Sr7Mn7O20 (space group P2/m) | harmonic phonons (r2SCAN+U, with PBEsol+U's Born charges) | r2SCAN+U vibrational entropy S_vib at 298 K 690 J/(mol K) | r2SCAN+U harmonic constant-volume heat capacity at 298 K 680 J/(mol K) | r2SCAN+U frequency of the lowest cell-doubling zone-boundary phonon (imaginary modes listed as negative) 48 cm^-1 | r2SCAN+U top-to-bottom frequency ratio of the first phonon gap (1 if gapless) 1 | highest zone-centre mode frequency from r²SCAN+U, neglecting LO–TO splitting 726 cm^-1 | wavenumber of the largest imaginary mode at the r²SCAN+U level (written as negative, 0 if absent) 0 cm^-1
tetragonal CuAl₂O₄ (space group I4₁/amd) | harmonic phonons (r2SCAN+U, with PBEsol+U's Born charges) | r2SCAN+U vibrational entropy S_vib at 298 K 99.4 J/(mol K) | r2SCAN+U harmonic constant-volume heat capacity at 298 K 119.7 J/(mol K) | r2SCAN+U frequency of the lowest cell-doubling zone-boundary phonon (imaginary modes listed as negative) 48 cm^-1 | r2SCAN+U top-to-bottom frequency ratio of the first phonon gap (1 if gapless) 1 | highest zone-centre mode frequency from r²SCAN+U, neglecting LO–TO splitting 771 cm^-1 | wavenumber of the largest imaginary mode at the r²SCAN+U level (written as negative, 0 if absent) 0 cm^-1 [measured: CuAl2O4 (Fd-3m): standard entropy = 111.3 J/(mol K) (298 K), heat capacity = 127.09 J/(mol K) (298 K)]
Cu2FeO2(BO3) (space group P21/c) | harmonic phonons (r2SCAN+U, with PBEsol+U's Born charges) | r2SCAN+U vibrational entropy S_vib at 298 K 153.9 J/(mol K) | r2SCAN+U harmonic constant-volume heat capacity at 298 K 157.5 J/(mol K) | r2SCAN+U frequency of the lowest cell-doubling zone-boundary phonon (imaginary modes listed as negative) 34 cm^-1 | r2SCAN+U top-to-bottom frequency ratio of the first phonon gap (1 if gapless) 1.03 | highest zone-centre mode frequency from r²SCAN+U, neglecting LO–TO splitting 1352 cm^-1 | wavenumber of the largest imaginary mode at the r²SCAN+U level (written as negative, 0 if absent) 0 cm^-1
orthorhombic CrO₂ (space group Pbcn) | r2SCAN+U, harmonic | r2SCAN+U vibrational entropy S_vib at 298 K 41.1 J/(mol K) | r2SCAN+U frequency of the lowest cell-doubling zone-boundary phonon (imaginary modes listed as negative) 83 cm^-1 | r2SCAN+U top-to-bottom frequency ratio of the first phonon gap (1 if gapless) 1.02 | highest zone-centre mode frequency from r²SCAN+U, neglecting LO–TO splitting 646 cm^-1 | wavenumber of the largest imaginary mode at the r²SCAN+U level (written as negative, 0 if absent) 0 cm^-1 | lowest ω_opt(Γ) (r2SCAN+U, < 0 if imaginary) 155 cm^-1 [measured: CrO2 (P42/mnm): standard entropy = 51 J/(mol K) (298 K), highest zone-centre phonon = 682 cm⁻¹ (polarized Raman spectroscopy)]
rhombohedral CrMoF₆ (space group R-3) | harmonic phonons (r2SCAN+U, with PBEsol+U's Born charges) | r2SCAN+U vibrational entropy S_vib at 298 K 172.0 J/(mol K) | r2SCAN+U harmonic constant-volume heat capacity at 298 K 161.6 J/(mol K) | r2SCAN+U frequency of the lowest cell-doubling zone-boundary phonon (imaginary modes listed as negative) 84 cm^-1 | r2SCAN+U top-to-bottom frequency ratio of the first phonon gap (1 if gapless) 1.12 | highest zone-centre mode frequency from r²SCAN+U, neglecting LO–TO splitting 629 cm^-1 | wavenumber of the largest imaginary mode at the r²SCAN+U level (written as negative, 0 if absent) 0 cm^-1
monoclinic Li₄MoO₅ (space group C2/c) | r2SCAN+U, harmonic | r2SCAN+U vibrational entropy S_vib at 298 K 152 J/(mol K) | r2SCAN+U frequency of the lowest cell-doubling zone-boundary phonon (imaginary modes listed as negative) 65 cm^-1 | r2SCAN+U top-to-bottom frequency ratio of the first phonon gap (1 if gapless) 1.01 | highest zone-centre mode frequency from r²SCAN+U, neglecting LO–TO splitting 839 cm^-1 | wavenumber of the largest imaginary mode at the r²SCAN+U level (written as negative, 0 if absent) 0 cm^-1 | lowest ω_opt(Γ) (r2SCAN+U, < 0 if imaginary) 113 cm^-1
Mn3Cr2Ge3O12 (space group Ia-3d) | harmonic phonons (r2SCAN+U, with PBEsol+U's Born charges) | r2SCAN+U vibrational entropy S_vib at 298 K 374 J/(mol K) | r2SCAN+U harmonic constant-volume heat capacity at 298 K 372 J/(mol K) | r2SCAN+U frequency of the lowest cell-doubling zone-boundary phonon (imaginary modes listed as negative) 63 cm^-1 | r2SCAN+U top-to-bottom frequency ratio of the first phonon gap (1 if gapless) 1.15 | highest zone-centre mode frequency from r²SCAN+U, neglecting LO–TO splitting 845 cm^-1 | wavenumber of the largest imaginary mode at the r²SCAN+U level (written as negative, 0 if absent) 0 cm^-1
tetragonal LiCaUF₈ (space group I-4) | harmonic phonons (r2SCAN+U, with PBEsol+U's Born charges) | r2SCAN+U vibrational entropy S_vib at 298 K 273 J/(mol K) | r2SCAN+U harmonic constant-volume heat capacity at 298 K 233 J/(mol K) | r2SCAN+U frequency of the lowest cell-doubling zone-boundary phonon (imaginary modes listed as negative) 27 cm^-1 | r2SCAN+U top-to-bottom frequency ratio of the first phonon gap (1 if gapless) 1.02 | highest zone-centre mode frequency from r²SCAN+U, neglecting LO–TO splitting 546 cm^-1 | wavenumber of the largest imaginary mode at the r²SCAN+U level (written as negative, 0 if absent) 0 cm^-1